Computed values

Task: estimate the DFT (PBEsol) result for rhombohedral GaAlN2 (R-3m, no. 166) (at 6 GPa).
Answer: minimum optical phonon frequency ω_min at the Γ point (imaginary modes negative) 208.1 cm^-1

Task: estimate the r2SCAN+rVV10 shifted to the HSE06 gap result for orthorhombic Rb2AuAs (Cmcm, no. 63).
Answer: calculated absorption edge offset above E_g 0.51 eV, E_onset (direct absorption, α = 10/μm) 2.39 eV, absorption coefficient at 589 nm from direct transitions 1.8 per μm and limiting efficiency of a 0.5-micrometre-thick solar cell based on the direct absorption spectrum 19.9 %

Q: What does r2SCAN+rVV10 give for monoclinic BaSeF (C2/m, no. 12)?
A: The formation energy relative to the convex hull is 0.0 meV per atom, the E_coh is 4.89 eV per atom and the D_calc is 5.40 g cm⁻³.

Task: estimate the HSE06 hybrid DFT result for orthorhombic BaSrMgSb2 (Cmc21, no. 36).
Answer: calculated direct band gap 1.25 eV, bandgap calculated with spin–orbit coupling (SOC) 0.87 eV and calculated smallest direct gap including spin–orbit coupling (SOC) 1.18 eV

Task: estimate the r2SCAN+rVV10 result for monoclinic Y6Bi2As3Te (C2/m, no. 12).
Answer: imaginary part of the interband dielectric function at 3 eV 11 and imaginary part of the interband dielectric function at 5 eV 9.8

Q: What does r2SCAN+rVV10 give for monoclinic C12H20N6O8S2Zn (C2/m, no. 12)?
A: The 2p orbital population per N atom (occupied states) is 2.8, the centre of gravity of the occupied N 2p states with respect to the top of the valence band is -5.41 eV, the 1s orbital population per H atom (occupied states) is 0.5, the centre of gravity of the occupied H 1s states with respect to the top of the valence band is -6.54 eV, the 3p orbital population per S atom (occupied states) is 4.3 and the centre of gravity of the occupied S 3p states with respect to the top of the valence band is -1.57 eV.

Task: estimate the r2SCAN meta-GGA result for Y6Pd5Au (Immm).
Answer: elastic stiffness constant C44 31.4 GPa, elastic stiffness constant C55 36.0 GPa and elastic stiffness constant C66 31.0 GPa

Q: What does r2SCAN meta-GGA give for hexagonal RbGe3TaO9 (P-6c2, no. 188)?
A: The strongest IR peak position is 733 cm^-1, the band strength A of the most intense IR absorption is 3797 km/mol, the ΣI_IR is 12060 km/mol and the maximum polar-mode LO frequency ω_LO is 928 cm^-1.

Task: estimate the r2SCAN meta-GGA result for monoclinic SrFePuN3 (P21/m, no. 11).
Answer: unsigned on-site spin magnetic moment (Fe, w/ SOC) 2.82 Bohr magnetons and unsigned on-site spin magnetic moment (Pu, w/ SOC) 3.27 Bohr magnetons

Q: What does r2SCAN+rVV10 give for monoclinic BaSn5Te6 (C2/m, no. 12)?
A: The elastic stiffness constant C46 is 24.8 GPa.

Q: What does r2SCAN meta-GGA give for hexagonal Mg3Pd2AuIn3 (P-62m, no. 189)?
A: The bulk modulus is 86 GPa.

Q: What does r2SCAN+SOC give for holes in ZnAlPSe (R3m)?
A: The maximum power factor divided by relaxation time at 300 K with a Seebeck coefficient magnitude of at least 100 μV/K is 11 ×10¹⁰ W/(m K² s).

Task: estimate the r2SCAN meta-GGA result for orthorhombic Sc4AsS2 (Cmcm, no. 63).
Answer: V/N 19.2 Å^3/atom

Task: estimate the HSE06 hybrid DFT result for tetragonal AsO2 (I41/amd, no. 141).
Answer: electronic density of states near the Fermi level (within about 0.2 eV) 0.209 states/eV per atom

Q: What does r2SCAN+SOC give for electrons in rhombohedral LaAlH6 (R-3m, no. 166)?
A: The maximum PF/τ at 300 K is 20 ×10¹⁰ W/(m K² s), the maximum PF/τ at 600 K is 69 ×10¹⁰ W/(m K² s) and the maximum PF/τ at 900 K is 110 ×10¹⁰ W/(m K² s).

Q: What does r2SCAN meta-GGA give for rhombohedral Mn2Sb3 (R-3c, no. 167)?
A: The nearest-neighbour Mn–Sb distance is 2.67 Å.

Q: What does r2SCAN with HSE06 band edges give for Be_i in orthorhombic CdBe2Se3 (Fdd2, no. 43)?
A: The zero-phonon line (ZPL) for hole capture at q = +1 is 2.39 eV, the Franck–Condon shift for hole capture at charge +1 is 0.98 eV, the ⟨ħω⟩ (h⁺ capture, initial q = +1) is 30 meV, the lower-bound estimate of the Huang–Rhys parameter S for hole trapping in charge state +1 is 32.8, the classical barrier height E_b for nonradiative h⁺ capture at q = +1 is 0.51 eV and the emission peak energy for radiative hole capture in charge state +1 is 1.42 eV.

Q: What does a hybrid's calculation of manganese's light (HSE06 ΔSCF on r2SCAN+U's structure, scaled to measurement) give for tetragonal LiCaCd(BF4)F4 (I-4m2, no. 119) (ion: Mn2+, site: Cd)?
A: The luminescence energy of divalent manganese is 2.42 eV.

Task: estimate the r2SCAN+rVV10 result for rhombohedral ZnSn3Sb4 (R3m, no. 160).
Answer: reflectance (λ = 450 nm) 43 %, reflectance (λ = 550 nm) 42 %, reflectance (λ = 633 nm) 38 % and reflectance (λ = 650 nm) 38 %

Q: What does CHGNet 0.3.0 (machine-learned potential) give for B2 PdCu (Pm-3m, no. 221)?
A: The Voigt–Reuss–Hill shear modulus is 22.40 GPa, the Hill-averaged Young's modulus is 64.17 GPa, the c11 is 163.9 GPa, the c12 is 154.8 GPa, the c44 is 54.71 GPa and the ν_H is 0.432.

Task: estimate the HSE06 hybrid DFT result for F_O–Sc_Mg in rock-salt MgO.
Answer: double donor level (+2/+1) above E_v 5.53 eV, double donor level (+2/+1) below E_c 1.01 eV, donor level (+1/0) above E_v 6.38 eV and donor level (+1/0) below E_c 0.16 eV

Task: estimate the r2SCAN+DMFT at 600 K, paramagnetic result for orthorhombic ScTi3N4 (Cmmm, no. 65).
Answer: ratio of the DMFT effective mass to the band mass 1.18, γ_DMFT per f.u. 8.2 mJ/(mol K²), instantaneous on-site magnetic moment m_inst (DMFT) 1.409 Bohr magnetons, long-time local moment from DMFT 0.11 Bohr magnetons and charge gap of the paramagnetic DMFT solution 0.0 eV

Task: estimate the PET-OMat-S (machine-learned potential) result for VZr2Se5S (Cm) (remark: doubtful: it includes the strain energy of another functional's geometry).
Answer: energy of mixing ΔE_mix (reference states: VZr2S6 and VZr2Se6, both in space group P-31m) 0.006 meV per atom

Q: What does MACE-MPA-0 (machine-learned potential) give for orthorhombic Ga3NSb2 (F222, no. 22) (remark: doubtful: it relaxed to a cell whose proportions differ from the given one's by over 8%)?
A: The V/N is 22.2 Å^3/atom.

Q: What does the study of adsorption in HSE06+D4 (starting from r2SCAN+rVV10's structures) give for the (010) surface plane of orthorhombic InAsS3 (Cmc21, no. 36)?
A: The H adsorption energy (HSE06+D4) is 0.88 eV.

Task: estimate the r2SCAN meta-GGA result for cubic Y2Fe2O7 (Fd-3m, no. 227).
Answer: average spin moment m_s per Fe site including the moments it induces 3.99 Bohr magnetons

Task: estimate the PET-OMat-S (machine-learned potential) result for V_Ge^× (site 1 of 2) in monoclinic Ge4HfSnO8 (P2/m, no. 10) (42-atom simulation cell, with respect to the elemental phases).
Answer: energy of formation 1.78 eV

Q: What does r2SCAN meta-GGA give for α-Ce2S3 (for T = 300 K)?
A: The cubic force at classical thermal amplitudes (% of harmonic) is 16, the four-phonon percentage of the total scattering rate of heat-carrying phonons is 6 and the percentage of κ_lat carried by phonon coherences is 9.

Task: estimate the r2SCAN meta-GGA result for rhombohedral CsZnP3O9 (R3, no. 146).
Answer: Zn quadrupolar coupling constant C_Q (absolute value) 3.69 MHz, highest Zn NQR frequency 1.11 MHz, V_zz(P) -8.44 ×10²¹ V/m² and η of the EFG at P 0.36

Task: estimate the r2SCAN meta-GGA result for monoclinic TiNb2 (C2/m, no. 12) (remark: elastically unstable).
Answer: elastic stiffness constant C44 34.3 GPa, elastic stiffness constant C55 28.4 GPa, elastic stiffness constant C66 -1.0 GPa, elastic stiffness constant C15 15.7 GPa, elastic stiffness constant C25 3.7 GPa and elastic stiffness constant C35 -7.1 GPa

Task: estimate the r2SCAN meta-GGA result for tetragonal Pd5Ag4 (I4/mmm, no. 139).
Answer: G-modulus 46.3 GPa, Young's modulus E 126 GPa, Poisson's ratio 0.35, D_calc 11.2 g cm⁻³, K 144 GPa and Ranganathan–Ostoja-Starzewski anisotropy index 1.4

Task: estimate the r2SCAN meta-GGA result for orthorhombic Mg3NbRh4 (Pmmm, no. 47).
Answer: imaginary part of the interband dielectric function at 0.5 eV 44, imaginary part of the interband dielectric function at 0.75 eV 45, imaginary part of the interband dielectric function at 1 eV 33, imaginary part of the interband dielectric function at 1.25 eV 29, imaginary part of the interband dielectric function at 1.5 eV 30 and imaginary part of the interband dielectric function at 2 eV 24